Simulation summary

r2SCAN predicts that a randomly substituted solid solution of Ba1.75Sr0.25SiO4 [Pnma] has a ΔH_f of -3.26 eV/atom. r2SCAN predicts that orthorhombic La-Ce-Pb-Sn compound LaCe2PbSn6 [Cmmm] has a ΔH_f of -0.62 eV/atom. r2SCAN+rVV10 predicts that trigonal PdIn2SiSe6 [P31] has a ΔH_f of -0.52 eV/atom. HSE06 predicts that CaMnC2O6 [R-3] has a ΔH_f of -2.06 eV/atom. r2SCAN predicts that hexagonal BP [P63/mmc] has a ΔH_f of 0.86 eV/atom. Experimentally, BP (F-43m) has a formation enthalpy of -115.5 kJ/mol, or -0.5984 eV/atom (298 K, fluorine combustion calorimetry). PET-MAD-S 1.6+D3(BJ) (machine-learned potential) gives orthorhombic rubidium lithium zirconium telluride (Rb2Li2ZrTe4) [C222] a ΔH_f of -1.22 eV/atom. r2SCAN gives orthorhombic Sr-Ga-Al compound Sr3Ga3Al8 [Immm] a ΔH_f of -0.23 eV/atom. HSE06 gives monoclinic cesium rubidium indium bromide (CsRb2InBr4) [P2/m] a ΔH_f of -1.63 eV/atom.